Simulation summary

RbGaO2 [Pna21] by DD-r²SCANH with spin-orbit coupling → calculated energy gap 6.64 eV
Si2IBr [P3m1] by HSE06 hybrid DFT → calculated energy gap 1.49 eV
2H-tungsten sulfide selenide by DD-r²SCANH with spin-orbit coupling → calculated energy gap 1.63 eV; vs measured: WSeS (P3m1): optical gap = 1.89 eV (film, 1 layer, 4 K, reflectance contrast and photoluminescence)
MnCoPt₆ [P4mm] by DFT (PBEsol) → calculated energy gap 0.00 eV